When CuAu-ordered Ga2PAs (-1% biaxial strain in the (001) plane) is calculated with GGA-PBEsol (remark: doubtful: the k-mesh, or the interpolation on it, may be too coarse), the static relative permittivity is 14.
When monoclinic Ba2CaB2S6 (C2/m, monoclinic) is calculated with r²SCAN, the static relative permittivity is 12.
When rhombohedral barium zirconium sulfide (BaZrS3) (R-3c, rhombohedral) is calculated with GGA-PBEsol (remark: doubtful), the static relative permittivity is 114. Experiment gives BaZrS3 (distorted perovskite (GdFeO3 type), Pnma) a static permittivity of 80 (single crystal, impedance spectroscopy).
We ran r²SCAN on orthorhombic Sr2SnSe3F2 (Pnma, orthorhombic) and found that its static relative permittivity is 12.
When Ca2GeP2 (Cmc21) is calculated with r²SCAN, the static relative permittivity is 20.
When hexagonal cadmium oxide (CdO) (P63/mmc, hexagonal) is calculated with r²SCAN, the static relative permittivity is 13. Experimentally, CdO (Fm-3m) has a static permittivity of 21.9.
When triclinic Li6Cl2I3Br (P1, triclinic) is calculated with r²SCAN, the static relative permittivity is 5.
We ran GGA-PBEsol on tetragonal CuScCl4 (I-4, tetragonal) (on the lattice of CuInCl4) and found that its static relative permittivity is 5.
We ran r2SCAN+U, with HSE06's ε∞ on monoclinic Li4Co3Sn3Nb2O16 (Cm, monoclinic) and found that its static relative permittivity is 14.
We ran r²SCAN on orthorhombic Cd2Mg2STe3 (Amm2, orthorhombic) and found that its static relative permittivity is 9.
We ran r²SCAN on trigonal lanthanum oxyselenide (La2O2Se) (P-3m1, trigonal) and found that its static relative permittivity is 16.
When Ba5P2OS (Cmc21) is calculated with r2SCAN and r2SCAN+rVV10, the static relative permittivity is 23.
When defect chalcopyrite cadmium gallium telluride (I-4, tetragonal) is calculated with r2SCAN and r2SCAN+rVV10, the static relative permittivity is 11.
We ran r2SCAN+U and PBEsol+U on orthorhombic MnSn2SbO8 (Cmmm, orthorhombic) and found that its static relative permittivity is 13.
When rhombohedral Ca4P2ClI (R-3m, rhombohedral) is calculated with r²SCAN, the static relative permittivity is 12.
When tetragonal aluminum tantalate (AlTaO4) (I41md, tetragonal) is calculated with GGA-PBEsol, the static relative permittivity is 32.
We ran GGA-PBEsol on rhombohedral FrBe2BO3F2 (R32, rhombohedral) (+2% biaxial strain in the (0001) plane, other dimensions held) and found that its static relative permittivity is 6.